r²SCAN predicts that Nb4Al2CN (No. 164) has a softest optical mode frequency at q = 0 (negative if unstable) of 85.72 cm⁻¹.
r2SCAN+U fit to orders gives BiCoF6 (No. 2) (transition: Néel) a Weiss temperature θ from a fit to spin-configuration energies of -44 K.
PBEsol gives WMo2Pt (No. 123) a direction-averaged ρλ of 5.686 10⁻¹⁶ Ω m², an in-plane ρ_0 × λ (⊥ c) of 5.918 10⁻¹⁶ Ω m², a ρλ product along [001] of 5.273 10⁻¹⁶ Ω m², a Poisson's ratio (Voigt–Reuss–Hill average) of 0.309, a longitudinal wave velocity of the polycrystalline aggregate of 5.509 km/s and a transverse elastic wave velocity in the polycrystal of 2.894 km/s.
r2SCAN+rVV10 predicts that GaTe (No. 186) has a theoretical lowest direct band-gap energy E_dir of 1.114 eV. Measurements on GaTe (P63/mmc) find a smallest direct gap of 1.45 eV (film, optical transmission).